Computed values

r²SCANh predicts that Zn2SnSiAs4 [I-4] has a magnetization M of 0.00 μ_B/atom.
r2SCAN predicts that ordered Ti2Sn0.5Si0.5C [P-6m2] has a closest Ti–C contact distance of 2.12 Å, a closest Ti–Si contact distance of 2.69 Å and a closest Ti–Sn contact distance of 2.95 Å.
Experiment gives unstrained ZnGeAs2 (I-42d) a volume of 22.40 Å³/atom (diffraction). r2SCAN predicts that chalcopyrite zinc germanium diarsenide (uniaxial strain ε = +0.8% along [100]) has an atomic volume of 22.6 Å3/atom.
r2SCAN gives ordered ZnSn0.5Si0.5P2 [I-4] (remark: signs depend on the cell's orientation) a clamped-ion electro-optic coefficient r41 of 2.44 pm/V, a clamped-ion electro-optic coefficient r63 of 2.46 pm/V, a clamped-ion electro-optic coefficient r51 of 0.66 pm/V and a clamped-ion electro-optic coefficient r13 of 0.66 pm/V.
r²SCAN+rVV10 predicts that Bi2TeSeI2 [Pm] has an E_exfol of 13.7 meV/Å², an exfoliation energy of 74 meV atom⁻¹ and a ΔV_vac across the monolayer of 0.27 eV.
r2SCAN predicts that La2ScPd4Sn3 [P-4m2] has a La 5d PDOS per atom integrated over occupied states of 2.0, a centre of gravity of the occupied La 5d states with respect to the Fermi energy of -2.00 eV, a La 4f PDOS per atom integrated over occupied states of 0.1, a centre of gravity of the occupied La 4f states with respect to the Fermi energy of -1.73 eV, a Sc 3d PDOS per atom integrated over occupied states of 1.7 and a centre of gravity of the occupied Sc 3d states with respect to the Fermi energy of -2.07 eV.
PBEsol+D3(BJ)-ATM predicts that Ga3BN3P [P3m1] has an atomic volume of 11.4 Å3/atom.
WC gives ScLu2Li3Se6 [P-31m] an effective mass of electrons of 0.53 m_e.
r2SCAN gives YAu6Al [C2/m] a real part ε1 of the complex permittivity for 633 nm light of -12 and an imaginary permittivity ε″ at 633 nm of 20.
r2SCAN gives CsB3O5 (caesium triborate) [P2_12_12_1] a stiffness coefficient c11 of 39.5 GPa, a stiffness coefficient c12 of 6.1 GPa, a stiffness coefficient c13 of 31.4 GPa, a stiffness coefficient c22 of 101 GPa, a stiffness coefficient c23 of 19.7 GPa and a stiffness coefficient c33 of 29.1 GPa.
r2SCAN gives VCuAgO4 [Pnma] a bulk modulus B of 97 GPa.
r2SCAN gives Y4HfRh5 [P4/mmm] (+1.5% uniaxial strain along [001], other dimensions held) an average distance from each atom to its closest neighbor of 2.899 Å, a shortest Hf–neighbor distance in the first coordination shell of 2.802 Å and a first-shell Hf bond distance (max.) of 2.802 Å.
r2SCAN predicts that Ir4ScSr [F-43m] has a Sc 3d PDOS per atom integrated over occupied states of 1.8, a centre of gravity of the occupied Sc 3d states with respect to the Fermi energy of -2.42 eV, an Ir 5d PDOS per atom integrated over occupied states of 8.1 and a centre of gravity of the occupied Ir 5d states with respect to the Fermi energy of -2.86 eV.
r2SCAN gives ordered LiInTe0.5Se1.5 [C2] (remark: without LO-TO splitting) a highest optical phonon frequency at Γ of 336 cm-1.
r2SCAN gives AuSm3O6 [P-1] a formation energy from the elements of -2.92 eV/atom.
r²SCAN+rVV10 shifted to the HSE06 gap gives ZnInAlSe4 [I-4] an ordinary index no at 589 nm (E ⊥ c) of 2.70 and a refractive index n in the crystallographic c direction at λ = 589 nm of 2.68.